hybrid DFT (HSE06) gives RbAlAsH [P3m1] a theoretical direct band gap of 2.857 eV.
HISS predicts that a Cu2CdSiS2Se2(110) slab [Fmm2] (slab thickness = 5.5 Å) has a theoretical direct band gap of 2.409 eV.
DFT (r2SCAN) predicts that ordered GeS0.5Te0.5 [R3m] (+1.5% (0001) biaxial strain) has a theoretical direct band gap of 0.826 eV.
rVV10 gives HfSe2 [P6_3mc] a theoretical direct band gap of 1.391 eV. Experiment gives HfSe2 (1T, P-3m1) a smallest direct gap of 2.02 eV (reflectivity).
hybrid DFT (HSE06) predicts that 2H delafossite AuAlO2 has a theoretical direct band gap of 2.658 eV.
PBE0 gives Ta2O5 [Pmmn] a theoretical direct band gap of 5.176 eV. In the lab, Ta2O5 (Amm2) shows a band gap of 4.0 eV (powder, diffuse reflectance).
DFT (PBEsol) predicts that GeSi13 [Cm] has a theoretical direct band gap of 0.653 eV.
HSE06+D3 gives SiH8 [I-4m2] a theoretical direct band gap of 8.722 eV.
GW (G0W0@r2SCAN) predicts that Be2HgSSe2 [Cmc2_1] has a theoretical direct band gap of 3.167 eV.
hybrid DFT (HSE06) gives MgCO3 [P321] (-1% uniaxial strain along [0001]) a theoretical direct band gap of 7.162 eV.
DFT (PBEsol) predicts that AlB4N5 [I-4m2] (at 5 gigapascals) has a theoretical direct band gap of 3.551 eV.
HSE06+D3 gives Ga3AlTeSe3 [P3m1] (+1.5% biaxial strain in the (0001) plane) a theoretical direct band gap of 1.075 eV, an E(ε) − E(0) of 3.717 meV/atom and an average of the two in-plane principal stresses (tension taken as positive) of 1.564 GPa.
hybrid DFT (HSE06) gives columbite-type SnO2 (+2.4% [001] uniaxial strain, lateral dimensions fixed) a theoretical direct band gap of 2.882 eV, a median photon energy of the optical transitions of 10.75 eV, an E(ε) − E(0) of 6.677 meV/atom and a σ (uniaxial, tension positive) of 7.886 GPa. Experiment gives SnO2 (Pbcn) a band gap of 3.74 eV (film, optical transmission).
r2SCAN0 predicts that GaAl3As4 [Amm2] has a theoretical direct band gap of 2.863 eV. In the lab, Ga0.25Al0.75As (alloy, F-43m) shows a smallest direct gap of 2.42 eV (300 K, Schottky barrier photoresponse).
optB88-vdW gives CaIn2SnO6 [R3] a theoretical direct band gap of 1.980 eV.
evGW0@r2SCAN predicts that AgCuBi2O2S2 [P-4m2] has a theoretical direct band gap of 1.384 eV and a median photon energy of the optical transitions of 5.039 eV.